DFT results

| Crystal | Space group | System | Theory | Remark | Electron-phonon resistivity at 300 K [μΩ cm] | experiment |
|---|---|---|---|---|---|---|
| Ta3CoAl2C | Fd-3m, No. 227 | - | DFT (r2SCAN) | - | 59 | - |
| YNiAl3 | Pnma, No. 62 | - | DFT (r2SCAN) | - | 23 | - |
| V3B2 | P4/mbm, No. 127 | - | DFT (r2SCAN) | - | 10 | resistivity 19 μΩ cm |
| Rh2InSn | P4/mmm, No. 123 | - | DFT (r2SCAN) | - | 22 | - |
| Li2IrSi3 | P63/mmc, No. 194 | - | DFT (r2SCAN) | - | 32 | - |
| vanadium aluminum carbide MAX phase | P63/mmc, No. 194 | - | DFT (r2SCAN) | - | 19 | resistivity 26 μΩ cm (295 K) |
| B2 iron rhodium | - | - | DFT (PBEsol) | - | 3 | - |
| ScAl2Si | Cmcm | - | DFT (PBEsol) | - | 24 | - |
| Hf2NiAu | P4mm, No. 99 | at the lattice parameters of Ti2NiAu | DFT (PBEsol) | - | 13 | - |
| Rh2As | Fm-3m, No. 225 | - | DFT (r2SCAN) | - | 4 | - |
| ScMgZn2 | Fm-3m | - | DFT (r2SCAN) | - | 10 | - |
| Sc4N2SbTe | P-6m2, No. 187 | - | DFT (r2SCAN) | - | 83 | - |
| SmNi2P2 | I4/mmm | - | DFT (r2SCAN) | - | 17 | - |
| C16 Zr2Ni | I4/mcm | - | DFT (r2SCAN) | - | 88 | - |
| Ga3AlN3P | P3m1, No. 156 | - | DFT (r2SCAN) | doubtful | 34 | - |
| YNi3Ga2 | P6/mmm, No. 191 | - | DFT (r2SCAN) | - | 22 | - |